Calculated properties

| Compound | Space group | Case | Functional | Remark | Result | experimental value |
|---|---|---|---|---|---|---|
| C-type scandium sesquioxide | - | temperature: 300 | Boltzmann equation in r2SCAN | - | isotropic average of the lattice thermal conductivity at room temperature at the r2SCAN level 14.2 W m-1 K-1; worst-direction phonon thermal conductivity kph at room temperature (Boltzmann transport, r2SCAN) 14.22 W m-1 K-1; lattice thermal conductivity anisotropy ratio κ_max/κ_min at room temperature (BTE, r2SCAN) 1.00; r2SCAN Boltzmann-equation mean phonon linewidth relative to frequency at room temperature 1.15 %; fraction of the phonon thermal conductivity carried by interband tunneling at room temperature (r2SCAN BTE) 8.81 % | thermal conductivity = 18 W/(m K) (295 K) |
| SnKCs3O4 | P2_1/c, monoclinic | temperature: 300 | Boltzmann equation in r2SCAN | - | isotropic average of the lattice thermal conductivity at room temperature at the r2SCAN level 0.61 W m-1 K-1; worst-direction phonon thermal conductivity kph at room temperature (Boltzmann transport, r2SCAN) 0.56 W m-1 K-1; lattice thermal conductivity anisotropy ratio κ_max/κ_min at room temperature (BTE, r2SCAN) 1.14; r2SCAN Boltzmann-equation mean phonon linewidth relative to frequency at room temperature 6.10 %; fraction of the phonon thermal conductivity carried by interband tunneling at room temperature (r2SCAN BTE) 41.00 % | - |
| LaCoN3 | P4bm | temperature: 300 | Boltzmann equation in r2SCAN | without scattering by electrons or spins; metallic, and in good metals electrons carry most of the heat; the lattice part leaves out scattering by electrons, so may be too high | isotropic average of the lattice thermal conductivity at room temperature at the r2SCAN level 2.7 W m-1 K-1; worst-direction phonon thermal conductivity kph at room temperature (Boltzmann transport, r2SCAN) 1.49 W m-1 K-1; lattice thermal conductivity anisotropy ratio κ_max/κ_min at room temperature (BTE, r2SCAN) 2.35 | - |
| SnSb2Te4 | R-3m, rhombohedral | temperature: 300 | Boltzmann equation in r2SCAN+rVV10 | - | isotropic average of the lattice thermal conductivity at room temperature at the r2SCAN level 1.2 W m-1 K-1; r2SCAN Boltzmann-equation mean phonon linewidth relative to frequency at room temperature 3.85 %; fraction of the phonon thermal conductivity carried by interband tunneling at room temperature (r2SCAN BTE) 19.85 % | thermal conductivity = 0.56 W/(m K) (320 K, less the electrons' part) |
| half-Heusler GaPtTa | - | temperature: 300 | Boltzmann equation in r2SCAN | - | isotropic average of the lattice thermal conductivity at room temperature at the r2SCAN level 30.4 W m-1 K-1; worst-direction phonon thermal conductivity kph at room temperature (Boltzmann transport, r2SCAN) 30.41 W m-1 K-1; lattice thermal conductivity anisotropy ratio κ_max/κ_min at room temperature (BTE, r2SCAN) 1.00; r2SCAN Boltzmann-equation mean phonon linewidth relative to frequency at room temperature 0.26 %; fraction of the phonon thermal conductivity carried by interband tunneling at room temperature (r2SCAN BTE) 0.61 % | - |